DFT results

[DFT-r2SCAN] C54 titanium digermanide, uniaxial [001] strain of -0.5%: a-axis lattice constant = 5.054 angstrom, cell length b = 8.632 angstrom, cell parameter along the c axis = 8.688 angstrom, crystal density = 6.768 g/cm^3, average nearest-neighbour interatomic distance = 2.608 angstrom, min. Ti–1NN distance = 2.608 angstrom [experimental value: TiGe2 (Fddd): a = 8.618, b = 5.037, c = 8.796 Å (powder XRD, on the paper's own axes); unstrained TiGe2 (TiSi2 type, Fddd): density 6.69 g/cm³ (X-ray)]